We ran r²SCAN on SrSiO3 in P-1 and found that its root-mean-square displacement of strontium atoms along a at 298 K is 0.097 angstrom, its √⟨u_b²⟩ of Sr at 298 K is 0.094 angstrom, its 298 K rms displacement ⟨u_c²⟩^(1/2) of strontium atoms is 0.087 angstrom, its root-mean-square displacement of silicon atoms along a at 298 K is 0.079 angstrom, its √⟨u_b²⟩ of Si at 298 K is 0.079 angstrom and its 298 K rms displacement ⟨u_c²⟩^(1/2) of silicon atoms is 0.074 angstrom.
When Ca2AsPS6 in R3 is calculated with MACE-MPA-0+D3(BJ) (machine-learned potential) (remark: without LO-TO splitting), the highest Γ-point phonon frequency is 516 cm^-1.
When RuGaBiO6 in P4_2nm is calculated with HSE, the calculated smallest valence-to-conduction band separation at the same k-point is 1.09 eV.
We ran r²SCAN on LiZrCoSn in F-43m and found that its electron effective mass m* is 2.20 m_e.
We ran r²SCAN on As2TeSe2 in C2/m and found that its minimum swap energy ΔE_swap over pairs of unlike atoms is 0.71 eV.
When the (111) surface of iron trigallide (FeGa3) in P4_2/mnm (terminated by half a plane of Ga over Ga) is calculated with r²SCAN, the workfunction is 4.32 eV.
When NiCuAg3 in Cm is calculated with r²SCAN, the volume per atom is 14.7 Å^3/atom.
We ran HSE on ordered Hg0.5Zn0.5F3 in P-1 and found that its calculated Eg is 0.44 eV.
When Ga3Y6Mg2Si in I4mm (under biaxial strain of -2.4% in the (001) plane) is calculated with v2-sregTM, the electronic density of states near the Fermi level (within about 0.4 eV) is 0.644 states/eV per atom.
When Fe3Al2 in Fdd2 is calculated with r²SCAN, the Fe 3d partial density of states at the Fermi level per eV per Fe atom is 0.62 and the Al 3p partial density of states at the Fermi level per eV per Al atom is 0.17.
We ran r²SCAN on Pd5MgSc2 in Pbam and found that its interband part of Im ε(ω) at a photon energy of 3 eV is 15 and its interband part of Im ε(ω) at a photon energy of 5 eV is 8.1.
When La4SiO8 in Pnma (at a temperature of 300 K) is calculated with r²SCAN, the phonon thermal conductivity along the a axis is 1.5 W/mK, the b-axis lattice thermal conductivity is 2.4 W/mK and the lattice thermal conductivity along the c axis is 2.7 W/mK.
When the Mo–3C-SiC (001) interface is calculated with r²SCAN, the interfacial energy σ is 1.90 J m-2.
We ran r²SCAN+D3(BJ) on 1T-zirconium ditelluride in P-3m1 (ε = +4.5% along [1-100], all other strain components zero) and found that its mean nearest-neighbour distance is 2.911 angstrom, its distance from zirconium to the closest atom in its first coordination shell is 2.911 angstrom and its distance from Zr to its farthest first-shell neighbor is 2.943 angstrom.
We ran HSE on cesium manganese tribromide (CsMnBr3) in P6_3/mmc and found that its largest magnitude of the magnetisation integrated over one Mn-centred atomic sphere is 4.54 Bohr magnetons. In the lab, it shows an ordered moment of 3.3 μB (for Mn, neutron diffraction).
We ran r²SCAN on Ga2ZnMn2 in C2/m and found that its elastic tensor component C46 is -14.6 GPa.
When a Si monovacancy in CdAg2SiTeSe3 in Cm (at the chemical potential limit most favorable to the defect) is calculated with r²SCAN+rVV10 with HSE06 band edges, the defect formation energy of the +2 charge state for EF at the valence band edge is 1.31 eV, the defect formation energy of the +1 charge state for EF at the valence band edge is 1.74 eV, the defect formation energy of the 0 charge state for EF at the valence band edge is 1.84 eV and the defect formation energy of the -3 charge state for EF at the valence band edge is 4.93 eV.
We ran r²SCAN+rVV10 on orthorhombic CoGe2 (110) deposited on hexagonal InN (11-20) (remark: this method failed a lab check: work of separation) and found that its interfacial work of separation is 2.16 J m-2.
When Cu2NiMg3 in Cmmm is calculated with r²SCAN, the bulk modulus is 83 GPa.
We ran r²SCAN+rVV10 on non-crystalline Sb55Te45 (remark: a learned potential made the glass) and found that its mass density is 6.010 g/cm³, its modulus of elasticity in tension is 25.649 GPa, its average atomic coordination is 2.780, its average bond length is 2.914 angstrom and its energy of formation ΔEf is 0.038 eV per atom.
We ran r²SCAN on sodium metastannate (Na2SnO3) in C2/m and found that its energy above hull (E_hull) is 0.0 meV/atom, its cohesive energy of the solid is 4.25 eV per atom, its ρ is 4.90 g/cm³ and its formation energy per atom including spin-orbit coupling is -1.921 eV per atom. Experimentally, Na2SnO3 (phase not stated) has a formation enthalpy of -276 kcal/mol (298 K).
When SnBiF5 in Cm is calculated with HSE, the calculated smallest valence-to-conduction band separation at the same k-point is 4.52 eV, the calculated Eg^SOC is 3.51 eV and the calculated min. direct gap (incl. SOC) is 3.63 eV.
We ran HSE on Bi on Zr's site in amorphous ZrO2 (mean over sites) (remark: this method missed its lab check; a learned potential made the glass) and found that its -1 → 0 charge transition level above the valence band top, atoms fixed in the relaxed structure of charge state -1 is 0.62 eV, its vertical charge transition level below the CBM, charge -1 to 0 is 4.59 eV, its -2 → -1 charge transition level above the valence band top, atoms fixed in the relaxed structure of charge state -2 is 3.42 eV and its vertical charge transition level below the CBM, charge -2 to -1 is 1.79 eV.
When Pd6RhMg in P4/mmm is calculated with r²SCAN, the unscreened Drude plasma energy is 4.68 eV, the minimum principal-axis bare plasma energy ħω_p,min is 3.84 eV, the −ε1/ε2 at 633 nm is 0.62, the absorptance averaged over the solar spectrum in the opaque limit is 29 %, the light transmittance τv of a 10 nm layer is 21 % and the spectral width of the hyperbolic regime is 0.00 eV.
We ran r²SCAN+rVV10 on MgSrBaAsP in Cmc2_1 (at a temperature of 600 K) and found that its lattice heat conductivity is 1.5 W/mK, its isotopically pure κph is 1.5 W/mK, its phonon thermal conductivity for a grain size of 100 nm is 1.2 W/mK, its phonon thermal diffusivity is 1.1 mm²/s, its isochoric heat capacity per unit volume is 1.39 MJ/(m³ K) and its Cv-weighted anharmonic phonon linewidth as % of frequency is 3.4.
We ran GGA-PBEsol on SnGe4Si in Imm2 and found that its frequency of the lowest Γ-point optical mode (negative values denote imaginary frequencies) is 56.75 cm^-1.
We ran r²SCAN+rVV10 shifted to the HSE06 gap on C12H10BiCl3N2 in P-1 and found that its optical absorption edge at 1 μm⁻¹ (direct transitions only) is 3.18 eV, its calculated onset–gap separation (E_onset − E_gap) is 0.05 eV, its optical absorption edge at 10 μm⁻¹ (direct transitions only) is 3.19 eV, its 589 nm absorption coefficient due to k-conserving transitions is 0.00 per μm and its ideal solar cell efficiency for a 0.5 μm thick absorber with direct absorption only is 2.9 %.
When orthorhombic silicon disulfide in Ibam (at a temperature of 300 K) is calculated with r²SCAN+rVV10, the phonon thermal conductivity along the a axis is 1.1 W/mK, the b-axis lattice thermal conductivity is 1.2 W/mK and the lattice thermal conductivity along the c axis is 36 W/mK.
We ran r²SCAN on AuCuSeS3 in P2_1/m and found that its dE_g/dP is -54.7 meV/GPa, its calculated dE_g/d ln V is 1.93 eV, its calculated direct band gap deformation potential ∂Eg,dir/∂ln V is 0.43 eV and its inverse volume compressibility is 35.2 GPa.
When a N monovacancy in C12H10CdN2O8 in P2/c (host decomposition products as atomic reservoirs) is calculated with r²SCAN+rVV10 with HSE06 band edges (remark: Its formation energy is below zero at every Fermi level, so either the crystal takes up this defect in bulk, or a competing phase that would limit it isn't listed), the midgap formation energy is -0.29 eV.
We ran r²SCAN on Pd2La in Cmcm and found that its interband part of Im ε(ω) at a photon energy of 0.5 eV is 44, its interband part of Im ε(ω) at a photon energy of 0.75 eV is 37, its interband part of Im ε(ω) at a photon energy of 1 eV is 24, its interband part of Im ε(ω) at a photon energy of 1.25 eV is 18, its interband part of Im ε(ω) at a photon energy of 1.5 eV is 18 and its interband part of Im ε(ω) at a photon energy of 2 eV is 15.
We ran r²SCAN on Hg5Na in Cmmm and found that its unscreened Drude plasma energy is 6.08 eV, its minimum principal-axis bare plasma energy ħω_p,min is 5.94 eV, its lowest plasmon frequency is 6.89 eV, its −ε1/ε2 at 633 nm is 0.03, its absorptance averaged over the solar spectrum in the opaque limit is 35 % and its light transmittance τv of a 10 nm layer is 23 %.